DFT results

Calculations on EuIrSi3 (I4mm) with r2SCAN meta-GGA yield an average linear thermal expansivity at room temperature of 9.8 10⁻⁶/K, an average linear thermal expansion coefficient between 300 and 1000 K of 10.6 10⁻⁶/K, a coefficient of thermal expansion at room temperature in the full quasiharmonic approximation of 10.3 10⁻⁶/K, an electronic part of the thermal expansion of 0.1 10⁻⁶/K, a thermodynamic Gruneisen parameter (300 K) of 1.62 and a (∂P/∂T)_V at room temperature of 3.5 MPa/K.
Calculations on NbMnSi (P-62m) with r2SCAN meta-GGA yield an average linear thermal expansivity at room temperature of 7.7 10⁻⁶/K, an average linear thermal expansion coefficient between 300 and 1000 K of 8.6 10⁻⁶/K, a coefficient of thermal expansion at room temperature in the full quasiharmonic approximation of 8.0 10⁻⁶/K, a thermodynamic Gruneisen parameter (300 K) of 1.40, a (∂P/∂T)_V at room temperature of 3.6 MPa/K and a volumetric expansion from zero-point vibrations relative to the static lattice of 0.49 % of volume.
Calculations on 1T-platinum disulfide (#164) with r2SCAN+rVV10 yield an average linear thermal expansivity at room temperature of 11.0 10⁻⁶/K, a coefficient of thermal expansion at room temperature in the full quasiharmonic approximation of 12.1 10⁻⁶/K, a thermodynamic Gruneisen parameter (300 K) of 0.39, a (∂P/∂T)_V at room temperature of 0.75 MPa/K, a volumetric expansion from zero-point vibrations relative to the static lattice of 0.47 % of volume and an equilibrium volume at room temperature of 18.90 Å³ per atom. When it is measured, the linear thermal expansion coefficient is 2.3 10⁻⁶/K (Cd(OH)2 type, powder, along a, 293 to 835 K, high-temperature X-ray diffraction) and the volume is 18.26 Å³/atom (diffraction).
With r2SCAN meta-GGA, we obtain for β-gallium oxide an average linear thermal expansivity at room temperature of 5.3 10⁻⁶/K, an average linear thermal expansion coefficient between 300 and 1000 K of 6.8 10⁻⁶/K, a coefficient of thermal expansion at room temperature in the full quasiharmonic approximation of 5.4 10⁻⁶/K, a thermodynamic Gruneisen parameter (300 K) of 0.98, a (∂P/∂T)_V at room temperature of 2.8 MPa/K and a volumetric expansion from zero-point vibrations relative to the static lattice of 0.71 % of volume. When Ga2O3 (C2/m) is measured, the linear thermal expansion coefficient is 3.65 10⁻⁶/K (295 K, powder X-ray diffraction).
With r2SCAN meta-GGA, we obtain for L12 GaFe3 an average linear thermal expansivity at room temperature of 12.6 10⁻⁶/K, an average linear thermal expansion coefficient between 300 and 1000 K of 13.8 10⁻⁶/K, a coefficient of thermal expansion at room temperature in the full quasiharmonic approximation of 13.6 10⁻⁶/K, an electronic part of the thermal expansion of 0.4 10⁻⁶/K, a thermodynamic Gruneisen parameter (300 K) of 1.93 and a (∂P/∂T)_V at room temperature of 6.1 MPa/K.